DFT results

With HSE06, we obtain for BaVSe3 (space group P21/m, monoclinic) a calculated smallest direct gap of 1.18 eV.
With HSE06, we obtain for Rb2NaTiF6 (space group Immm, orthorhombic) a calculated smallest direct gap of 3.26 eV.
Calculations on NaLiCO3 (space group P-62m) with r2SCAN yield a calculated smallest direct gap of 5.04 eV.
With HSE06, we obtain for Rb2GeSe3 (space group C2/m, monoclinic) a calculated smallest direct gap of 2.56 eV and a calculated electronic band gap Eg with SOC included of 2.44 eV.
With HSE06, we obtain for BaBeTiO4 (space group Cm, monoclinic) a calculated smallest direct gap of 5.93 eV and a calculated electronic band gap Eg with SOC included of 5.84 eV.
Calculations on BaMn2As2 (space group I4/mmm, tetragonal) with r2SCAN yield a calculated smallest direct gap of 0.80 eV.
Calculations on CdBeO2 (space group I-42d, tetragonal) with GW (G0W0 from r2SCAN) yield a calculated smallest direct gap of 3.49 eV, a Z_VBM of 0.76, a renormalisation factor Z at the conduction-band minimum of 0.82, a calculated electronic band gap Eg with SOC included of 3.38 eV and a calculated smallest direct gap including spin–orbit coupling (SOC) of 3.49 eV.
When Na3Sb (P63/mmc) is measured, the band gap is 1.1 eV (hexagonal, n-type photocathode). With an optimally tuned hybrid with spin-orbit coupling, we obtain for Na3As-type Na3Sb (at the r2SCAN+rVV10 geometry) a calculated smallest direct gap of 1.29 eV.
Calculations on Li2CaCdCl6 (space group R3, rhombohedral) with r2SCAN yield a calculated smallest direct gap of 5.03 eV.
With HSE06, we obtain for CeCoCl6 (space group P-1, triclinic) a calculated smallest direct gap of 2.59 eV.
Calculations on Cs3La2NpS6 (space group C2/m, monoclinic) with HSE06 yield a calculated smallest direct gap of 1.98 eV.
Calculations on Nb2MoO8 (space group P1, triclinic) with GW (G0W0 from r2SCAN) yield a calculated smallest direct gap of 4.13 eV, a Z_VBM of 0.74, a renormalisation factor Z at the conduction-band minimum of 0.78, a calculated electronic band gap Eg with SOC included of 3.66 eV and a calculated smallest direct gap including spin–orbit coupling (SOC) of 4.13 eV.
In experiments on CsAgSe4 (P212121), the band gap is 1.63 eV (optical diffuse reflectance). Calculations on CsAgSe4 (space group P212121) with HSE06 yield a calculated smallest direct gap of 2.11 eV and a calculated electronic band gap Eg with SOC included of 2.05 eV.
Calculations on CsPuSnSe3 (space group P21/m, monoclinic) with HSE06 yield a calculated smallest direct gap of 1.44 eV.
With HSE06, we obtain for K3TbSi3O8(OH)2 (space group Pnma, orthorhombic) (remark: 4f levels left out) a calculated smallest direct gap of 6.50 eV.
With HSE06, we obtain for BaV6O11 (space group Cmcm, orthorhombic) a calculated smallest direct gap of 1.42 eV.
Calculations on Ba3Sr4Sn4 (space group Immm, orthorhombic) with HSE06 yield a calculated smallest direct gap of 0.54 eV, a calculated electronic band gap Eg with SOC included of 0.37 eV and a calculated smallest direct gap including spin–orbit coupling (SOC) of 0.48 eV.
With r2SCAN, we obtain for henmilite Ca2Cu[B(OH)4]2(OH)4 (space group P-1, triclinic) a calculated smallest direct gap of 2.79 eV.
Calculations on K2ReH9 (space group P-62m, hexagonal) (structure from r2SCAN relaxation) with an optimally tuned hybrid with spin-orbit coupling yield a calculated smallest direct gap of 8.10 eV.
Calculations on Rh3InSnS2 (space group R-3m, rhombohedral) with HSE06 yield a calculated smallest direct gap of 0.43 eV, a calculated electronic band gap Eg with SOC included of 0.23 eV and a calculated smallest direct gap including spin–orbit coupling (SOC) of 0.29 eV.
With HSE06, we obtain for ordered ZnSn0.5Si0.5N2 (space group Pc, monoclinic) a calculated smallest direct gap of 2.97 eV and a calculated electronic band gap Eg with SOC included of 2.88 eV.
With HSE06, we obtain for Co2Nb2O7 (space group C2/m) a calculated smallest direct gap of 3.77 eV.
With HSE06, we obtain for FeTc2F8 (space group P-1, triclinic) a calculated smallest direct gap of 2.15 eV.
When LiNiPO4 (Pnma) is measured, the optical gap is 5.1 eV (powder, main absorption edge in diffuse reflectance). Calculations on β′-LiNiPO4 with HSE06 yield a calculated smallest direct gap of 5.31 eV.
With HSE06, we obtain for Ag3CuF8 (space group C222) a calculated smallest direct gap of 1.17 eV.
With HSE06, we obtain for WSe6AtCl6 (space group P-1) a calculated smallest direct gap of 1.32 eV.
With HSE06, we obtain for Ca2B2O5 (space group P21/c, monoclinic) a calculated smallest direct gap of 6.61 eV and a calculated electronic band gap Eg with SOC included of 6.61 eV.
Calculations on K2Ba2MgHf2O5F6 (space group P4/nmm) with HSE06 yield a calculated smallest direct gap of 5.67 eV.
With HSE06, we obtain for SmTmO3 (space group Pnma, orthorhombic) (remark: 4f levels left out) a calculated smallest direct gap of 6.40 eV and a calculated electronic band gap Eg with SOC included of 6.37 eV.
With HSE06, we obtain for Rb2KLaBr6 (space group P21/c, monoclinic) a calculated smallest direct gap of 5.89 eV, a calculated electronic band gap Eg with SOC included of 5.75 eV and a calculated smallest direct gap including spin–orbit coupling (SOC) of 5.75 eV.
Calculations on CsScSnCl6 (space group P312, trigonal) with HSE06 yield a calculated smallest direct gap of 4.24 eV, a calculated electronic band gap Eg with SOC included of 4.17 eV and a calculated smallest direct gap including spin–orbit coupling (SOC) of 4.19 eV.
With HSE06, we obtain for LaS2 (space group Pnma, orthorhombic) a calculated smallest direct gap of 1.89 eV and a calculated electronic band gap Eg with SOC included of 1.30 eV.